DFT results

Q: What does r2SCAN+U give for CaNiCoO(PO4)2 in No. 6?
A: The formation energy is -2.19 eV/atom.

Q: What does HSE06+D3 give for YAgP2S6 in No. 163?
A: The formation energy is -0.83 eV/atom.

Q: What does r2SCAN meta-GGA give for Mo3GaC2 in No. 187?
A: The formation energy is -0.12 eV/atom.

Task: estimate the rev-vdW-DF2 result for CuBiO2 in No. 28.
Answer: formation energy -0.83 eV/atom

Q: What does OFR2 give for Ti2CoPtSi2 in No. 160?
A: The formation energy is -0.52 eV/atom.

Q: What does r2SCAN meta-GGA give for Fe4Al2C in No. 141?
A: The formation energy is -0.07 eV/atom.

Task: estimate the r2SCAN+rVV10 result for a random alloy of GeSe1.25S0.75 in No. 122.
Answer: formation energy -0.33 eV/atom

Task: estimate the DFT (PBEsol) result for HfZrSn2S8 in No. 119.
Answer: formation energy -0.86 eV/atom

Q: What does r2SCAN meta-GGA give for Ti2Al4C5 in R-3m?
A: The formation energy is -0.42 eV/atom.

Q: What does BLYP give for MgZn3O4 in No. 115?
A: The formation energy is -2.07 eV/atom.

Task: estimate the HSE06 hybrid DFT result for Fr2MoCuI6 in Fm-3m (remark: not the ground state).
Answer: formation energy -0.91 eV/atom

Task: estimate the r2SCAN+SOC result for ZrPt4Pd in No. 63 (remark: doubtful: it includes the strain energy of another functional's geometry).
Answer: formation energy -0.73 eV/atom

Task: estimate the HSE06 hybrid DFT result for Rb2CdZn2S4 in No. 12.
Answer: formation energy -1.03 eV/atom

Q: What does r2SCAN+rVV10 give for Cs2CoNbS4 in P-1?
A: The formation energy is -1.27 eV/atom.

Task: estimate the r2SCAN meta-GGA result for LaFe4Al8 in P1.
Answer: formation energy -0.31 eV/atom

Measurements on Cr2N (P-31m) find a formation enthalpy of -25.2 kcal/mol (298 K).
Task: estimate the r2SCAN meta-GGA result for Cr2N in P-31m.
Answer: formation energy -0.44 eV/atom

Task: estimate the r2SCAN meta-GGA result for Hf4C3P in No. 166.
Answer: formation energy -1.15 eV/atom

Q: What does r2SCAN+rVV10 give for La5Bi4S in Immm?
A: The formation energy is -1.49 eV/atom.

Q: What does r2SCAN meta-GGA give for YAgAuSi2 in No. 119?
A: The formation energy is -0.52 eV/atom.

In experiments on Na2B4O7 (P-1), the formation enthalpy is -777.7 kcal/mol, or -2.594 eV/atom (298 K, crystalline).
Task: estimate the BLYP result for alpha-anhydrous borax.
Answer: formation energy -2.48 eV/atom

Q: What does PET-OMat-S (machine-learned potential) give for Ba2RuAu in No. 160?
A: The formation energy is -0.05 eV/atom.

Task: estimate the r2SCAN meta-GGA result for Cs2IrOCl5 in No. 107.
Answer: formation energy -1.44 eV/atom

Task: estimate the r2SCAN meta-GGA result for YFe4B4 in No. 86.
Answer: formation energy -0.35 eV/atom

Task: estimate the r2SCAN meta-GGA result for Y3Mg2Ag in P4/mmm.
Answer: formation energy -0.18 eV/atom

When YPd3 (Pm-3m) is measured, the formation enthalpy is -316 kJ/mol (direct synthesis calorimetry).
Q: What does vdW-DF3-opt2 give for L12 YPd3 in No. 221?
A: The formation energy is -0.90 eV/atom.

Task: estimate the HSE06 hybrid DFT result for MgPtCuPb in No. 216.
Answer: formation energy -0.31 eV/atom

Q: What does DFT (PBEsol) give for CaAg2In in Fm-3m?
A: The formation energy is -0.31 eV/atom.

Task: estimate the r2SCAN meta-GGA result for RbMgSb in P4/nmm.
Answer: formation energy -0.73 eV/atom

Task: estimate the DFT-LDA result for Ag2CdP2S6 in No. 15 (remark: doubtful: it includes the strain energy of another functional's geometry).
Answer: formation energy -0.35 eV/atom

In the lab, MgSiO3 (α1) shows a formation enthalpy of -1548.9 kJ/mol (298 K).
Q: What does MS0 give for magnesium metasilicate in No. 155?
A: The formation energy is -2.79 eV/atom.

Task: estimate the r2SCAN+rVV10 result for Cu2PtTe6 in P-31m.
Answer: formation energy -0.15 eV/atom

Q: What does rev-vdW-DF2 give for CaYC in No. 160?
A: The formation energy is -0.12 eV/atom.